- Hf3N (P6322): MS-B86bl density of states within about 0.2 eV of the Fermi level 0.384 states/eV per atom
- rock-salt cobalt(II) oxide: r2SCAN energy of formation -1.09 eV/atom; vs expt.: formation enthalpy -237.9 kJ/mol
- tetragonal Mg₃CuAg₄ (I4/mmm): r2SCAN mean Bader basin volume (Mg) 6.1 Å³, mean Bader basin volume (Cu) 14.8 Å³, mean Bader basin volume (Ag) 25.6 Å³
- monoclinic MnPt₈Cu₂ (C2/m): r2SCAN largest spin moment within a sphere 4.04 μB
- trigonal Cs₂In₆Ge₃Te₁₄ (P3̄m1): r2SCAN net moment 0.00 μB/atom
- MgPd6Pt (P4/mmm): r2SCAN interband ε2 (0.5 eV) 95, interband ε2 (0.75 eV) 65, interband ε2 (1 eV) 48, interband ε2 (1.25 eV) 36, interband ε2 (1.5 eV) 29, interband ε2 (2 eV) 18
- tetragonal ScIr₂Ga (P4/mmm), (100) facet, IrGa termination above ScIr: r2SCAN work function 4.88 eV
- trigonal MgCdSe₂ (P3m1): WC computed smallest direct gap 1.227 eV